Calculated properties

tetragonal OsAl2 in I4/mmm, tetragonal, (110)-oriented surface, 8.9 Å thick film by LAK -> theoretical band gap 0.00 eV
tetragonal NaAcTc2O8 in I-4, tetragonal by r2SCAN -> theoretical band gap 0.15 eV
monoclinic Li3UTe4 in P2/c, monoclinic by HSE06 -> theoretical band gap 0.83 eV
triclinic C16H2Br2F10N4 in P-1, triclinic, pressure: 6 GPa by evGW0@r²SCAN -> theoretical band gap 3.73 eV
Mg2GaAl3O8 in R3m, -2.4% biaxial strain in the (10-10) plane by evGW0@r²SCAN -> theoretical band gap 7.18 eV
orthorhombic Sr3Sn2S7 in Pbam, orthorhombic by HSE06 -> theoretical band gap 1.21 eV
Sr4BiOsV6O22 in P1 by HSE06 -> theoretical band gap 1.35 eV
rhombohedral HfSnO3 in R3m, rhombohedral by HSE06 -> theoretical band gap 3.74 eV
rhombohedral Na3Ag3Sb2 in R-3m, rhombohedral by HSE06 -> theoretical band gap 0.77 eV
HfTiZr6 in Cmmm by HSE06 -> theoretical band gap 0.00 eV
rhombohedral Rb6OsF12 in R-3, rhombohedral by HSE06 -> theoretical band gap 0.11 eV
tetragonal DyFeSi in P4/nmm, tetragonal by HSEsol -> theoretical band gap 0.00 eV
tetragonal AgAlSiSe4 in I-4, tetragonal by HSE06 -> theoretical band gap 3.15 eV
monoclinic PtV2S6 in C2/m, monoclinic, pressure: 1.5 GPa by r²SCAN+D3(BJ) -> theoretical band gap 0.00 eV
Mg3ZnBr8 in R-3m by HSE06 -> theoretical band gap 4.53 eV
tetragonal Sr2Cu2SeSF2 in P4mm, tetragonal by HSE06 -> theoretical band gap 2.66 eV
orthorhombic MgCdZnSe3 in Imm2, orthorhombic by HLE17 -> theoretical band gap 2.31 eV
PdTe2Br6 in P-1 by r²SCANh -> theoretical band gap 1.64 eV
ScIBr in P21/m, sheet, 3 layers by LDA -> theoretical band gap 0.00 eV
monoclinic CdSe2O5 in C2/c, monoclinic by HSE06 -> theoretical band gap 4.56 eV
antifluorite lithium oxide by HSE06 -> theoretical band gap 6.65 eV; vs expt.: optical gap 6.6 eV (optical absorption)
Ta4W5Mo in P4/mmm by HSE06 -> theoretical band gap 0.00 eV
orthorhombic SrGa4Al2 in Immm, orthorhombic by r2SCAN -> theoretical band gap 0.00 eV
trigonal TlSrMnBr6 in P-3, trigonal by r²SCAN+U+rVV10 -> theoretical band gap 0.68 eV
SmBO3 in P-1 by HSE06 (remark: 4f levels left out) -> theoretical band gap 6.97 eV
monoclinic Fe2Cu4SeS3 in Cm, monoclinic, constrained to the Fe2Pd4SeS3 lattice by PBEsol -> theoretical band gap 0.00 eV
Ni3O8 in R-3 by LDA (remark: not the ground state) -> theoretical band gap 0.00 eV
CsNa2Bi in P-3m1 by HSE06 -> theoretical band gap 0.47 eV
orthorhombic SrAs in Immm, orthorhombic by r²SCAN+rVV10 -> theoretical band gap 0.06 eV
triclinic Zn6S2TeSe3 in P1, triclinic, -0.75% [001] uniaxial strain by LDA -> theoretical band gap 1.36 eV
monoclinic Ba6RhAs2I3 in C2/m, monoclinic by r²SCAN+rVV10 -> theoretical band gap 1.74 eV
hexagonal lanthanum oxysulfide (La2O2S) in P6_3/mmc, hexagonal by r2SCAN -> theoretical band gap 3.18 eV